First-principles data

* CrZnMg14O16 (Pmmm): r2SCAN+U EFG tensor eigenvalue Vzz for Zn 2.66 ×10²¹ V/m², quadrupole asymmetry parameter for zinc 0.74, magnitude of e²qQ/h at the Zn site 7.86 MHz, highest ν_NQR(Zn) 2.17 MHz, EFG tensor eigenvalue Vzz for Cr -8.35 ×10²¹ V/m², quadrupole asymmetry parameter for chromium 0.95
* Sn4Ni3(11-1) surface (C2/m), spin-paired calculation: DFT-r2SCAN E_vac − EF 4.4 eV
* YAg2RbCl6 (R3): r2SCAN+rVV10 EFG tensor eigenvalue Vzz for Rb 2.96 ×10²¹ V/m², quadrupole asymmetry parameter for rubidium 0.00, magnitude of e²qQ/h at the Rb site 9.56 MHz, highest ν_NQR(Rb) 4.78 MHz, EFG tensor eigenvalue Vzz for Y -0.65 ×10²¹ V/m², quadrupole asymmetry parameter for yttrium 0.00
* WMg3O6 (R-3): DFT-r2SCAN mean atomic volume 10 Å³ per atom
* InCdRhIr (F-43m): DFT-r2SCAN mean atomic volume 16 Å³ per atom
* rock-salt hafnium monocarbide (Fm-3m): DFT-HSE06 calculated E_gap 0.0 eV
* Pd5CdP (P4/mmm): DFT-r2SCAN mean Bader charge on palladium atoms -0.13 e, mean Bader charge on cadmium atoms 0.54 e, mean Bader charge on phosphorus atoms 0.09 e
* BiSbSSe2 (P3m1): rVV10 C44 8.60 GPa, polycrystalline Poisson's ratio ν (Hill average) 0.311
* wolframite-type scandium orthoniobate: DFT-PBEsol electron band mass 1.67 m0
* Hf2MgB6 (P6/mmm): AM05 (remark: doubtful: it includes the strain energy of another functional's geometry) ΔEf -0.7 eV atom⁻¹
* α-lithium gallium oxide: DFT-r2SCAN mean Bader charge on lithium atoms 0.90 e, mean Bader charge on gallium atoms 1.96 e, mean Bader charge on oxygen atoms -1.43 e
* 1T-titanium(IV) telluride: HSE12+SOC DOS within ~0.4 eV of EF 0.261 states/eV per atom
* Pt3Co (R-3m): DFT-r2SCAN ħω_p 7.10 eV, root-mean-square Fermi velocity 5.58 ×10⁵ m/s, ρλ 6.32 ×10⁻¹⁶ Ω m², lowest free-carrier plasma energy 4.55 eV, largest principal plasma frequency 8.08 eV, ρλ product along the best axis 4.85 ×10⁻¹⁶ Ω m²
* alpha-calcium pentafluoroaluminate (C2/c), calculated at 300 K: DFT-r2SCAN heat-carrier mean free path (median) 7.0 nm, v_median of heat-carrying phonons 3.7 km/s, median phonon scattering time for heat-carrying modes 2.1 ps
* CV2 (P-3m1), under biaxial strain of +2% in the (11-20) plane: DFT (LDA) mean atomic volume 11 Å³ per atom; vs experiment: unstrained CV2 (Pbcn): volume 10.99 Å³/atom (diffraction)
* Mg2Sc2Y (Cmcm): DFT-r2SCAN shear modulus 21.2 GPa, Young's modulus 55.5 GPa, Poisson ratio (ν) 0.31, mass density 2.97 g/cm^3, K 48.0 GPa, Ranganathan–Ostoja-Starzewski anisotropy index 5.9
* BiCuHf (Pmma): r2SCAN+rVV10 mean atoms-in-molecules (AIM) basin volume for Hf 15.6 Å³, mean atoms-in-molecules (AIM) basin volume for Cu 15.6 Å³, mean atoms-in-molecules (AIM) basin volume for Bi 36.0 Å³
* Zn4RuY5 (P4/mmm): DFT-r2SCAN (ρλ)_max (worst transport axis) 16.8 ×10⁻¹⁶ Ω m²
* Cu2SrS2 (Fddd): DFT-r2SCAN energy above the convex hull 82 meV atom⁻¹, energy of cohesion 4.14 eV atom⁻¹, mass density 4.90 g/cm^3
* Mo3WTe8 (Imm2), (010) biaxial strain, ε∥ = +3%, ε⊥ = 0: r2SCAN+rVV10 (remark: without LO-TO splitting) highest Γ-point phonon frequency 285 cm^-1
* PtKO6I (P312): DFT-r2SCAN a-axis lattice constant 5.184 Å, unit cell dimension c 6.018 Å, mass density 5.419 g/cm^3, average nearest-neighbour interatomic distance 2.013 Å
* RhCoMnTi (F-43m): r2SCAN + SOC orbital contribution to the Ti magnetic moment with spins oriented along the a axis -0.010 μ_B, orbital contribution to the Mn magnetic moment with spins oriented along the a axis 0.008 μ_B, orbital contribution to the Co magnetic moment with spins oriented along the a axis 0.041 μ_B, orbital contribution to the Rh magnetic moment with spins oriented along the a axis 0.020 μ_B
* Al7Ga (Fm-3m): DFT-r2SCAN mean atomic volume 16 Å³ per atom
* Rb2Zn3PuF12 (R-3m): DFT-r2SCAN mean atomic volume 15 Å³ per atom